Calculations on Nd2Sn2O7 in Fd-3m with r2SCAN yield a formation energy of -2.79 eV per atom. Experiment gives it a formation enthalpy of -3061 kJ/mol (drop solution calorimetry with the oxides' enthalpies).

With r2SCAN+rVV10 with HSE06 band edges, we obtain for the orthorhombic SrCO₃(001)/tetragonal Ba₂PbO₄(112) heterointerface a valence offset (film less substrate) of -0.92 eV and a conduction offset (film less substrate) of 3.08 eV.

Calculations on Fe2 La1 N1 Si2 in Cmmm with MACE-MPA-0 (machine-learned potential) (remark: not the ground state; doubtful) yield an elastic Debye temperature of 501.9 K.

With HSE06+BSE, we obtain for SrPbV2O8 in P-3 a binding energy of the lowest direct exciton of 1.083 eV, an energy of the lowest bright exciton of 2.965 eV and a refractive index at 589 nm with excitons of 2.156.

With r2SCAN, we obtain for thorium hexaboride in Pm-3m a formation energy of -0.53 eV per atom. Experimentally, ThB6 (Pm-3m) has a formation enthalpy of -66 kcal/mol (cubic, D2_1 type, 298 K).

Calculations on Ti6AuGa5 in Immm with r2SCAN+SOC (remark: doubtful: it includes the strain energy of another functional's geometry) yield a formation energy of -0.53 eV per atom.

With r2SCAN with spin–orbit coupling, we obtain for n-type conduction in Mg1 O6 Sr2 Te1 in C2/m a highest power factor over relaxation time (300 K) of 2.8 ×10¹⁰ W/(m K² s), a highest power factor over relaxation time (600 K) of 7.6 ×10¹⁰ W/(m K² s) and a highest power factor over relaxation time (900 K) of 13 ×10¹⁰ W/(m K² s).

Calculations on F6 S2 Si1 Zn3 in P-3m1 with HSE06+D3 yield a calculated band gap of 4.75 eV.

Calculations on Cr2SiO4 in Fddd with BEEF-vdW yield a calculated least direct gap of 1.78 eV.

Calculations on a (001)-oriented surface of Fe1 Si3 in P2₁/m (spin polarization neglected) with r2SCAN yield a surface energy of 1.40 J/m².

With r2SCAN and HSE06, we obtain for F6 Ru1 Sr1 in P-1 a highest polar longitudinal frequency of 684 cm-1.

Calculations on a (100)-oriented surface of In2 P6 Sr5 in Pbam (Sr-terminated, with P and P beneath, from the bulk band edges) with HSE06 yield a surface electron affinity of 2.97 eV.

With PBEsol, we obtain for Hf1 Nb2 Rh6 Zn3 in Immm a density of 11.19 g/cm³, a mean distance to the nearest neighbour of 2.647 Å, a lattice constant a of 4.386 Å, a lattice constant b of 6.057 Å, a lattice constant c of 13.16 Å and a mean distance from Hf to its 8 nearest neighbours of 2.697 Å.

With r2SCAN, we obtain for F9 Na2 Rb3 Sc1 in P-3m1 a spin polarisation of current of -100 %.

With r2SCAN, we obtain for Cu3SiO4 in I-42m (remark: has imaginary modes; without LO-TO splitting) a highest zone-center phonon of 863 cm⁻¹.

Calculations on ε-tantalum mononitride in P-62m with r2SCAN yield a wavelength (dip in reflectance) of 570 nm and a reflectance (dip in reflectance) of 41 %.